Within r²SCAN+rVV10, Na<sub>3</sub>Mn<sub>3</sub>BiP<sub>2</sub> in Pmmn, No. 59 is found to have a heat of formation of -0.55 eV atom⁻¹.
Within PBEsol with the coupling to phonons, Li5Pd4 in P-3m1 is found to have a Sommerfeld coefficient of 6.76 mJ/(mol K²).
Na<sub>4</sub>CuAgSb<sub>2</sub> in C2/m, No. 12 was studied in r²SCAN with spin-orbit coupling, where its r²SCAN band gap including spin–orbit coupling equals 0.70 eV.
Within r²SCAN+U, mariinskite (BeCr<sub>2</sub>O<sub>4</sub>) is found to have a computed direct band gap of 3.04 eV.
4H-SiC grown at T = 1900 °C with anion share 0.8 and doped with Ga to 10^18 cm^-3 was studied in r²SCAN, where its log₁₀ of the valence-band hole concentration in cm⁻³ equals 17.28, its thermal ionisation energy of the acceptor equals 0.183 eV, its compensating charge density (log10 of the value in cm⁻³) equals 12.72 and its μ − μ<sub>sat</sub> equals -0.990 eV.
Within GLLB-SC, ZrSiO4 in I41/amd is found to have a computed energy gap of 8.21 eV. Experimentally, ZrSiO4 (I41/amd) has a band gap of 6.5 eV (body-centred tetragonal, approximate).
Within r2SCAN, orthorhombic OsB2 in Pmmn is found to have a net spin moment of 0.00 μB/atom.
Lu<sub>2</sub>ZrB<sub>6</sub> in R-3m, No. 166 was studied in PBEsol, where its DOS near E<sub>F</sub> (about ±0.4 eV) equals 0.247 states/eV per atom, its Voigt–Reuss–Hill shear modulus equals 207.3 GPa, its E<sub>Hill</sub> equals 466.9 GPa, its highest Gamma-point phonon wavenumber of the calculated cell equals 754.4 cm^-1, its excess enthalpy over a mechanical mixture of P6/mmm LuB<sub>2</sub> and P6/mmm ZrB<sub>2</sub> equals 0.962 meV atom⁻¹ and its Hill-averaged Poisson ratio equals 0.126.
Within r2SCAN, PbPtTe in P2<sub>1</sub>3, No. 198 is found to have a bulk modulus B<sub>0</sub> of 91 GPa.
SnSb in I4mm was studied in r2SCAN, where its basal-plane ρ<sub>e</sub>-ph at 300 K equals 7.779 uOhm cm, its e-ph resistivity at 300 K (I ∥ c) equals 75.80 uOhm cm, its electron-phonon coupling strength λ equals 0.417 and its average distance an electron travels between collisions at 300 K equals 13.42 nm. In the lab, SnSb (phase not stated) shows a resistivity of 28.4 μΩ cm (298 K). In the lab, SnSb (alloy, R-3m) shows an electron–phonon coupling constant of 0.52 (by McMillan's formula, inverted McMillan formula).
thallium sodium rhodium fluoride (Tl2NaRhF6) in Fm-3m was studied in PBEsol, where its min. optical phonon freq. at Γ (imag. as negative) equals 34.52 cm^-1.
InBP<sub>2</sub> in P3m1, No. 156 (on the lattice of GaBP2) was studied in PBEsol, where its min. optical phonon freq. at Γ (imag. as negative) equals -71.42 cm^-1.
La<sub>2</sub>AlO<sub>3</sub>N in I4mm, No. 107 was studied in r²SCAN+D4, where its heat of formation equals -3.11 eV atom⁻¹.
Within PBEsol, alpha-Mg is found to have a resistivity–mean free path product in the basal plane of 9.651 10⁻¹⁶ Ω m², an out-of-plane (c-axis) ρλ product of 8.705 10⁻¹⁶ Ω m², a Hill-averaged Poisson ratio of 0.273, a longitudinal sound velocity v<sub>l</sub> (polycrystalline) of 5.985 km s⁻¹, a polycrystalline transverse sound velocity of 3.346 km s⁻¹ and a Debye temperature Θ<sub>D</sub> from the average sound velocity of 392.6 K. Experiment gives it a Poisson's ratio of 0.29 (hcp, polycrystal), a longitudinal speed of sound of 5.77 km/s (mean value), a transverse speed of sound of 3.17 km/s and a Debye temperature of 405 K (0 K, calorimetric, low-temperature heat capacity).
A (10-10) slab of LaPd<sub>2</sub>Zn in P6<sub>3</sub>/mmc, No. 194 (7.6 Å film) was studied in PBEsol, where its work function equals 3.35 eV.
H-LaBO3 in P21/m was studied in r²SCANh, where its mean atomic volume equals 12.8 Å³ per atom. In experiments on it, the volume is 12.86 Å³/atom (diffraction).
Within PBEsol, a bismuth atom occupying a silicon lattice site in TiSiO<sub>4</sub> in F-43m, No. 216 (1 in 4) is found to have a substitution energy of 7.16 eV.
Within PBEsol, an ultrathin sheet of CdI<sub>2</sub> (+2% biaxial strain in its plane) is found to have a strain energy of 4.218 meV atom⁻¹ and an average in-plane stress σ<sub>2D</sub> (+ tensile, − compressive) of 0.673 N/m.
Li<sub>3</sub>AgCl<sub>4</sub> in Pm-3m, No. 221 was studied in HSE06@PBE, where its computed energy gap equals 3.23 eV.
Within PBE+D3(BJ), a nitrogen atom occupying a selenium lattice site in HfSe<sub>2</sub> in P-3m1, No. 164 (under -1.5% of biaxial strain in the (0001) plane, 1 in 18) is found to have a cell length a of 3.660 Å, a cell parameter along the c axis of 6.103 Å, an average bond length at the dopant site (3 nearest neighbors) of 2.039 Å and a ΔV<sub>atom</sub>/V<sub>atom</sub> of -0.183 %.
Within r²SCAN with the coupling to phonons, Sn6As2P3S in Cmmm is found to have a r2SCAN Sommerfeld coefficient of 18.15 mJ/(mol K²).
BaGa<sub>3</sub>Al<sub>2</sub> in I4/mmm, No. 139 was studied in r²SCAN, from the optical spectrum, where its intraband plasma frequency equals 3.99 eV.
Ba3(PO4)2 in R-3m was studied in PBE, where its computed direct band gap equals 5.30 eV.
Within HSE06@PBE, ordered GaTe<sub>0.25</sub>Se<sub>0.5</sub>S<sub>0.25</sub> in Cm, No. 8 is found to have a computed E<sub>g</sub>^dir of 1.274 eV.
Within r2SCAN, TaReN in P4/nmm, No. 129 is found to have a bulk modulus B<sub>0</sub> of 360 GPa.
Within MACE-MPA-0 (machine-learned potential), hexagonal close-packed Zn is found to have a bulk modulus B<sub>0</sub> of 55 GPa. In the lab, it shows a bulk modulus of 69.4 GPa (hcp, polycrystal, 293 K).
tetragonal LaC<sub>2</sub> in I4/mmm, No. 139 was studied in PBEsol, where its bulk resistivity at room temperature equals 14.8 uOhm cm.
GaAlN2 in R-3m was studied in LDA, where its Voigt–Reuss–Hill shear modulus equals 191.1 GPa, its E<sub>Hill</sub> equals 461.5 GPa, its C11 equals 578.1 GPa, its C12 equals 128.9 GPa and its C13 equals 82.48 GPa.
Within PBEsol, NbRe<sub>2</sub> in P-3m1, No. 164 is found to have a min. optical phonon freq. at Γ (imag. as negative) of 106.9 cm^-1, a basal-plane ρ<sub>e</sub>-ph at 300 K of 15.50 uOhm cm, an e-ph resistivity at 300 K (I ∥ c) of 16.17 uOhm cm, an electron-phonon coupling strength λ of 0.994 and an average distance an electron travels between collisions at 300 K of 4.097 nm.
D022 TiAl3 in I4/mmm was studied in PBEsol, where its mean atomic volume equals 15.6 Å³ per atom.
RbNaTiO<sub>3</sub> in Cmcm, No. 63 was studied in r2SCAN, where its volumetric mass density equals 3.80 g/cm³, its E<sub>hull</sub> (compound itself excluded from the hull) equals -23 meV atom⁻¹ and its energy of cohesion equals 5.17 eV atom⁻¹.
Within r²SCAN+rVV10, half-Heusler LiMgBi is found to have a volumetric mass density of 5.18 g/cm³, an E<sub>hull</sub> (compound itself excluded from the hull) of -78 meV atom⁻¹ and an energy of cohesion of 2.52 eV atom⁻¹.